Simulation summary

We ran r²SCAN+rVV10 on C12H14N4O4Zn (C2/c) and found that its computed band gap is 3.6 eV.
When ZnMoO4 (P2/c) is calculated with DD-RSH-CAM, the computed band gap is 4.7 eV. Experimentally, it has a band gap of 3.22 eV (wolframite).
We ran r²SCAN on rock-salt BaS (Fm-3m) and found that its computed band gap is 2.6 eV. Experiment gives BaS (Fm-3m) a band gap of 3.8 eV (rock salt, indirect).
We ran HSE on monoclinic AuAgSe (C2/m) and found that its computed band gap is 0.0 eV.
We ran HSE on US4I (P-1) and found that its computed band gap is 0.2 eV.
We ran HISS on rhombohedral Cd<sub>2</sub>YSbO<sub>6</sub> (R3) (on the lattice of YCd2BiO6) and found that its computed band gap is 4.3 eV.
When C10H11ClO3 (Cc) is calculated with HSE, the computed band gap is 5.0 eV.
We ran HSE on hexagonal PuLaH<sub>2</sub>Cl<sub>4</sub> (P-6m2) and found that its computed band gap is 3.4 eV.
We ran r²SCAN+D3(BJ) on Hf3SSe4Te (P3m1) (-1% uniaxial strain along [11-20]) and found that its computed band gap is 0.0 eV.
When Hg7S5SeTe (R3m) is calculated with HSE, the computed band gap is 0.0 eV.
We ran MS-PBEl on tetragonal BiPd<sub>12</sub>Y<sub>2</sub>P (I4/mmm) and found that its computed band gap is 0.0 eV.
We ran HSE06+D3 on chalcopyrite ZnGeAs<sub>2</sub> and found that its computed band gap is 1.3 eV. Experimentally, ZnGeAs2 (I-42d) has a band gap of 1.15 eV.
We ran HSE on Ti2VRuN4 (P-6m2) (on the lattice of Ti2ZrRuN4) and found that its computed band gap is 0.0 eV.
We ran HSE on monoclinic WMoZrO<sub>8</sub> (Cm) (+0.75% uniaxial strain along [010]) and found that its computed band gap is 4.2 eV.
We ran r²SCAN on monoclinic Pt<sub>2</sub>MgCa<sub>2</sub> (C2/c) and found that its computed band gap is 0.0 eV.
We ran HSE on rhombohedral Dy<sub>4</sub>Ba<sub>3</sub>O<sub>9</sub> (R32) (remark: 4f levels left out) and found that its computed band gap is 4.7 eV.